Researchers measured CdLu2S4 (spinel, Fd-3m, 56 atoms per cell) and found that its unit-cell volume is 1331 Å³, or 23.77 Å³ per atom. When Nb3Ga (Pm-3n, Z = 2, annealed) is measured, the unit-cell volume is 138.2 Å³, or 17.27 Å³ per atom. Researchers measured NaGdSe2 (α-NaFeO2 type, R-3m, Z = 3, hexagonal axes) and found that its unit-cell volume is 312.9 Å³, or 26.08 Å³ per atom. Researchers measured H14PdC4N2Cl4 (P21/c, Z = 2, 293 K, diffraction) and found that its unit-cell volume is 529.4 Å³, or 10.59 Å³ per atom. Researchers measured RbS (R-3m, hexagonal axes, 6 atoms per cell, diffraction) and found that its unit-cell volume is 236.3 Å³, or 39.38 Å³ per atom. Researchers measured TmCo2B2C (I4/mmm, Z = 2, 298 K) and found that its unit-cell volume is 128.4 Å³, or 10.70 Å³ per atom. Researchers measured Ba3NiNb2O9 (1:2 ordered hexagonal perovskite, P-3m1, Z = 1) and found that its unit-cell volume is 202.7 Å³, or 13.51 Å³ per atom. When Mn3Si (DO3, Fm-3m, 16 atoms per cell, powder, X-ray diffraction) is measured, the unit-cell volume is 187.7 Å³, or 11.73 Å³ per atom. When Cs2AgF4 (I4/mmm, 14 atoms per cell, 295 K, neutron powder diffraction) is measured, the unit-cell volume is 299.5 Å³, or 21.39 Å³ per atom. Researchers measured CaTeO4 (Pna21, Z = 8, 293 K, diffraction) and found that its unit-cell volume is 809.7 Å³, or 16.87 Å³ per atom. When SrNiGe (Pnma, Z = 4, 293 K, diffraction) is measured, the unit-cell volume is 272.5 Å³, or 22.71 Å³ per atom. When La2BrCN3 (Cmmm, Z = 4, single crystal, 293 K, single-crystal X-ray diffraction) is measured, the unit-cell volume is 523.7 Å³, or 18.70 Å³ per atom. When Sc6AgTe2 (Pnma, 36 atoms per cell, diffraction) is measured, the unit-cell volume is 840.4 Å³, or 23.34 Å³ per atom. Researchers measured MnO2 (λ (spinel), Fd-3m, 48 atoms per cell) and found that its unit-cell volume is 519.7 Å³, or 10.83 Å³ per atom. When MgV2O4 (spinel, Fd-3m, 56 atoms per cell) is measured, the unit-cell volume is 592.7 Å³, or 10.58 Å³ per atom. Researchers measured SnH6C2SOF2 (P-1, Z = 2, 100 K, diffraction) and found that its unit-cell volume is 309.3 Å³, or 11.90 Å³ per atom. Researchers measured H13C6NO4 (P2/c, Z = 2, 298 K, diffraction) and found that its unit-cell volume is 467.8 Å³, or 9.75 Å³ per atom. When CaCO3 (calcite, R-3c, hexagonal axes, Z = 6) is measured, the unit-cell volume is 365.6 Å³, or 12.19 Å³ per atom. Researchers measured C21H14O2Se (P1, 38 atoms per cell, 293 K, diffraction) and found that its unit-cell volume is 416.4 Å³, or 10.96 Å³ per atom. When Cs2PdI2Cl4 (I4/mmm, Z = 2, diffraction) is measured, the unit-cell volume is 596.7 Å³, or 33.15 Å³ per atom. When NaZr2P3O12 (R-3c, hexagonal axes, Z = 6, diffraction) is measured, the unit-cell volume is 1528 Å³, or 14.15 Å³ per atom. When LuAl3 (Pm-3m, 4 atoms per cell) is measured, the unit-cell volume is 73.56 Å³, or 18.39 Å³ per atom. Researchers measured PrHg (B2, Pm-3m, Z = 1) and found that its unit-cell volume is 54.48 Å³, or 27.24 Å³ per atom. Researchers measured Zr3Co (Cmcm, Z = 4, diffraction) and found that its unit-cell volume is 317.2 Å³, or 19.83 Å³ per atom.